Simulation summary

orthorhombic ordered SnTe0.5Se0.5 in Pmc21, orthorhombic was studied in r2SCAN+rVV10, where its volume equals 30.1 Å³/atom.
rock-salt yttrium mononitride in Fm-3m, cubic was studied in PBEsol, where its volume equals 14.2 Å³/atom. Experimentally, it has a volume of 14.50 Å³/atom (diffraction).